According to HSE06+D3, zinc-blende BP has a theoretical band gap of 1.91 eV. As measured, it has a band gap of 2.0 eV (300 K). According to r²SCAN+U, MnRh2IrO8 [Cmmm] has a theoretical band gap of 0.00 eV.